Laboratory data

According to lab measurements, CoFe2O4 (Fd-3m, Z = 8, powder X-ray diffraction) has a unit cell volume of 588.7 Å³.

According to lab measurements, MgBr2 (CdI2 type, P-3m1, 3 atoms per cell) has a unit cell volume of 78.7 Å³.

According to lab measurements, Ga2TeH2SO9 (P21/m, 30 atoms per cell, 100 K, diffraction) has a unit cell volume of 338.2 Å³.

In the laboratory, Sr4OBr6 (hexagonal, P63mc, Z = 2, X-ray diffraction) shows a unit cell volume of 627.2 Å³.

In the laboratory, LiHg (CsCl type (B2), Pm-3m, 2 atoms per cell, at 50.9 at.% Li) shows a unit cell volume of 35.74 Å³.

In the laboratory, InCu(PSe3)2 (P-31c, 20 atoms per cell, diffraction) shows a unit cell volume of 474.2 Å³.

According to lab measurements, CuH3C2NCl (Pnma, 32 atoms per cell, diffraction) has a unit cell volume of 419.6 Å³.

According to lab measurements, BaZrS3 (Pnma, Z = 4, powder XRD) has a unit cell volume of 494.1 Å³.

According to lab measurements, HC4S2N2Cl (P21/c, Z = 4, 100 K, diffraction) has a unit cell volume of 656.1 Å³.

In the laboratory, RbCd13 (NaZn13 type, Fm-3c, Z = 8) shows a unit cell volume of 2691 Å³.

According to lab measurements, Ni3P (Ni3P type, I-4, Z = 8, XRD) has a unit cell volume of 351.5 Å³.

In the laboratory, LaIrP (I41md, 12 atoms per cell, X-ray diffraction) shows a unit cell volume of 245.8 Å³.

In the laboratory, Sr4GaCN5 (P21/c, Z = 4, 150 K, diffraction) shows a unit cell volume of 736.2 Å³.

According to lab measurements, Tl2LiCrF6 (12L elpasolite, Cs2NaCrF6 type, R-3m, hexagonal axes, 60 atoms per cell, metastable high-pressure form) has a unit cell volume of 872 Å³.

In the laboratory, Fe2P (P-62m, 9 atoms per cell, 295 K, diffraction) shows a unit cell volume of 103.1 Å³.

In the laboratory, ScInAg2 (Fm-3m, 16 atoms per cell, diffraction) shows a unit cell volume of 303.5 Å³.